At the GGA-PBEsol level, α-Sc (uniaxially strained by -1.5% along [0001]) shows a lowest Γ-point phonon frequency excluding acoustic modes (imaginary reported as negative) of 141.5 cm^-1, a ρab (phonon-limited, 300 K) of 58.48 μΩ-cm, a phonon-limited resistivity along the c axis at 300 K of 22.43 μΩ-cm, a λep of 0.486 and a conduction-electron mean free path at 300 K of 2.449 nm. In the lab, unstrained Sc (P63/mmc) shows a resistivity of 26.9 μΩ cm (along c, 295 K, handbook value). In the lab, unstrained Sc (α, hcp (A3), P63/mmc) shows a resistivity of 64.2 μΩ cm (in the basal plane, 298 K).

According to SevenNet-0 (machine-learned potential), VTaCN in P-6m2 has a lowest Γ-point phonon frequency excluding acoustic modes (imaginary reported as negative) of 149.5 cm^-1.

At the GGA-PBE level, MgZnSe2 in No. 156 shows a lowest Γ-point phonon frequency excluding acoustic modes (imaginary reported as negative) of 49.24 cm^-1, a mean electronic dielectric constant ε∞ of 5.869 and a long-wavelength index of refraction (isotropic average) of 2.423.

According to GGA-PBEsol, InAl2N3 in No. 119 (under biaxial strain of -1.5% in the (001) plane) has a lowest Γ-point phonon frequency excluding acoustic modes (imaginary reported as negative) of 151.3 cm^-1, a direction-averaged lattice contribution to the thermal conductivity at 300 K of 97.16 W/m-K, a phonon thermal conductivity perpendicular to the c-axis at 300 K of 119.5 W/m-K and a directionally averaged lattice thermal conductivity at 300 K without isotope scattering of 97.82 W/m-K.

According to r2SCAN+SOC, MoAl2 in P6/mmm has a lowest Γ-point phonon frequency excluding acoustic modes (imaginary reported as negative) of -60.22 cm^-1.

At the GGA-PBEsol level, CdAs2O6 in No. 162 shows a lowest Γ-point phonon frequency excluding acoustic modes (imaginary reported as negative) of 133.4 cm^-1, a direction-averaged lattice contribution to the thermal conductivity at 300 K of 10.57 W/m-K, a phonon thermal conductivity perpendicular to the c-axis at 300 K of 12.98 W/m-K and a directionally averaged lattice thermal conductivity at 300 K without isotope scattering of 10.73 W/m-K.

According to PET-OMat-S (machine-learned potential), hexagonal WC in No. 187 has a lowest Γ-point phonon frequency excluding acoustic modes (imaginary reported as negative) of 565.9 cm^-1.

At the PW91 level, TiAgAl2 in No. 123 shows a lowest Γ-point phonon frequency excluding acoustic modes (imaginary reported as negative) of 145.8 cm^-1.

At the PET-OMAD-S (machine-learned potential) level, Nb3W3Al2 in No. 155 shows a lowest Γ-point phonon frequency excluding acoustic modes (imaginary reported as negative) of 89.93 cm^-1.

According to GGA-PBEsol, cubic antiperovskite Ca3NSb has a lowest Γ-point phonon frequency excluding acoustic modes (imaginary reported as negative) of 107.6 cm^-1, a direction-averaged lattice contribution to the thermal conductivity at 300 K of 6.188 W/m-K and a directionally averaged lattice thermal conductivity at 300 K without isotope scattering of 6.289 W/m-K.

According to GGA-PBE, CdZnTe2 in P-4m2 has a lowest Γ-point phonon frequency excluding acoustic modes (imaginary reported as negative) of 40.57 cm^-1.

At the GGA-PBEsol level, YScAlN3 in P3m1 shows a lowest Γ-point phonon frequency excluding acoustic modes (imaginary reported as negative) of 146.5 cm^-1, a direction-averaged lattice contribution to the thermal conductivity at 300 K of 8.124 W/m-K, a phonon thermal conductivity perpendicular to the c-axis at 300 K of 8.315 W/m-K, a c-axis phonon thermal conductivity κph at T = 300 K of 7.743 W/m-K and a directionally averaged lattice thermal conductivity at 300 K without isotope scattering of 8.125 W/m-K.